DFT results

NaFe(PO₄)F in Pbcn, orthorhombic was studied in r2SCAN+U, where its distance to the convex hull equals 48 meV atom⁻¹ and its crystallographic density Dx equals 3.13 g/cm³.
K₃Ag₂AuF₆ in C2/m, monoclinic was studied in DFT-PBEsol (remark: without LO-TO splitting), where its maximum zone-center phonon frequency (no LO-TO splitting) equals 527 cm^-1.
Within DFT-r2SCAN, NiIr₆Ga₅ in Immm, orthorhombic is found to have a C11 of 379 GPa, a C12 of 208 GPa, a C13 of 158 GPa, a C22 of 343 GPa, a C23 of 204 GPa and a C33 of 386 GPa.
Within DFT-r2SCAN, Ba₂AgZn₆Al in C2/m, monoclinic is found to have an ε″ (interband, 3 eV) of 12 and an ε″ (interband, 5 eV) of 3.7.
MoPt2-type VPt₂ was studied in DFT (LDA), where its ΔEf equals -0.59 eV atom⁻¹. As measured, it has a formation enthalpy of -111.6 kJ/mol (direct synthesis calorimetry at 1473 K).
Within vdW-DF2, RbCoF3 in Pm-3m is found to have a ΔEf of -2.55 eV atom⁻¹.
Within DFT-r2SCAN, Li3Mg3In2 in R3m is found to have a calculated bandgap energy of 0.00 eV.
Within r2SCAN+rVV10, Pnma Tl2BeF4(001) on P31c Si3N4(10-10) is found to have an ideal work of separation (W_sep) of 1.66 J/m², a shortest interatomic distance across the interface of 1.65 angstrom and a dipole potential step across the interface of -1.52 eV.
Within r2SCAN+rVV10, the (100) Sr₂Bi₃ surface in Pnna, orthorhombic (top layer half a plane of Bi, then 2 Bi) is found to have a work function Φ of 4.30 eV.
LiIO₄·3H₂O in P6₃mc, hexagonal was studied in r2SCAN+rVV10, where its incompressibility equals 28 GPa.
Within DFT-r2SCAN, LaY7O12 in C2/c is found to have an orientation-averaged linear CTE (100 K) of 2.1 ppm/°C, an orientation-averaged linear CTE (200 K) of 5.2 ppm/°C, an orientation-averaged linear CTE (300 K) of 6.6 ppm/°C, an orientation-averaged linear CTE (400 K) of 7.3 ppm/°C, an orientation-averaged linear CTE (500 K) of 7.6 ppm/°C and an orientation-averaged linear CTE (700 K) of 7.9 ppm/°C.
Within DFT-r2SCAN, crystalline Ti3Ir on amorphous Al2O3 with 2 O/nm² between them (remark: a learned potential made the glass; this method failed its lab check) is found to have an eWF of 3.895 eV.
Within r2SCAN with spin–orbit coupling, BaAg₂SiO₄ in I-42m, tetragonal is found to have a spin-splitting energy ΔE (VB) of 0.00 meV and an energy separation of the spin-split conduction bands of 0.00 meV.
La₂Ni₄SnSb₃ in P-4m2, tetragonal was studied in DFT-r2SCAN, where its Sb-5p N(EF) per eV per Sb atom equals 0.32.
Within DFT-r2SCAN, HfCoAl₃ in Pnma, orthorhombic is found to have a Hf-5d N(EF) per eV per Hf atom of 1.06, a Co-3d N(EF) per eV per Co atom of 0.84 and an Al-3p N(EF) per eV per Al atom of 0.22.
Within r2SCAN+U, K₂ZnMnF₆ in Fm-3m, cubic is found to have a VB1–VB2 splitting in the spin channel of the VBM of 0.32 eV.